Computed values

Zn3Ag2Cu2 (space group No. 12) by r²SCAN => volume per atom 14.1 Å^3/atom
EuKPSe4 (space group No. 11) by r2SCANh => volume per atom 30.0 Å^3/atom; vs observed: volume = 29.30 Å³/atom (173 K, diffraction)
CuRu2Nb (space group No. 123) by HISS => volume per atom 13.7 Å^3/atom
CuMgGe (space group No. 129) by r2SCAN+rVV10 => volume per atom 16.2 Å^3/atom
K2O (potassium oxide) (space group No. 136) by PBEsol+D3(BJ) => volume per atom 23.9 Å^3/atom; vs observed: K2O (Fm-3m): volume = 22.22 Å³/atom (diffraction)
Mg2SnGeO6 (space group R3) by GGA-PBEsol => volume per atom 10.5 Å^3/atom
TiMoSiGe3 (space group No. 5) by GAM => volume per atom 14.2 Å^3/atom
Cu2LaBaGe2 (space group No. 164) by LDA => volume per atom 22.5 Å^3/atom
RuWTa2 (space group No. 225) by rSCAN => volume per atom 16.2 Å^3/atom
ZnFr2F5 (space group No. 123), -1% uniaxial strain parallel to [110] by GGA-PBEsol => volume per atom 22.1 Å^3/atom
Li2SrPbBi2 (space group P-3m1) by SevenNet-l3i5 (machine-learned potential) => volume per atom 28.5 Å^3/atom
Ga3Co4Cr (space group No. 123) by WC => volume per atom 11.5 Å^3/atom
ReMoO6 (space group No. 201) by r2SCAN+U => volume per atom 13.1 Å^3/atom
Ba4Sb2O9 (space group No. 15) by r²SCAN => volume per atom 16.5 Å^3/atom
orthorhombic ZnSb (space group Pbca) by rVV10 => volume per atom 25.9 Å^3/atom; vs observed: volume = 24.41 Å³/atom (diffraction)
zinc-blende cadmium selenide (space group No. 216), -1.5% uniaxial strain parallel to [111] by SevenNet-0 (machine-learned potential) => volume per atom 29.8 Å^3/atom; vs observed: unstrained CdSe (P63mc): volume = 28.05 Å³/atom (diffraction)
Ga2Cu2IrNiTi2 (space group No. 115) by r²SCAN => volume per atom 13.4 Å^3/atom
ScNi (space group Pm-3m) by LDA => volume per atom 14.7 Å^3/atom; vs observed: volume = 15.94 Å³/atom (diffraction)
SrLaPSe (space group R3m), +0.8% biaxial strain in the (0001) plane by r²SCAN => volume per atom 29.9 Å^3/atom
IrMn3Sc2 (space group No. 12) by r²SCAN => volume per atom 16.3 Å^3/atom
Rh2TaGe (space group I4/mmm) by r²SCAN => volume per atom 14.7 Å^3/atom
FeSbO2F2 (space group C2/c) by r2SCAN+U => volume per atom 13.3 Å^3/atom; vs observed: volume = 13.15 Å³/atom (293 K, diffraction)
HfZrV2O8 (space group P422) by PET-OMat-S (machine-learned potential) => volume per atom 10.6 Å^3/atom
NaTlO (space group R-3m) by HSE06+D3 => volume per atom 18.5 Å^3/atom
Cu3Al2Ni (space group No. 47) by HSE => volume per atom 12.2 Å^3/atom
PtRhNiCo (space group No. 119) by r²SCAN => volume per atom 12.9 Å^3/atom
AlIn3P3As (space group No. 38) by r²SCAN => volume per atom 25.0 Å^3/atom
C8H8OS2 (space group No. 4) by r2SCAN+rVV10 => volume per atom 10.2 Å^3/atom; vs observed: volume = 10.84 Å³/atom (300 K, diffraction)
Al6NiPtTi4 (space group No. 44) by MACE-MPA-0 (machine-learned potential) => volume per atom 15.2 Å^3/atom
CoCdCl4 (space group No. 12) by r2SCAN+U+rVV10 => volume per atom 22.8 Å^3/atom
AuSnBi (space group I4mm) by BEEF-vdW => volume per atom 26.8 Å^3/atom
CoNb2N3 (space group P-62m) by r²SCAN => volume per atom 10.8 Å^3/atom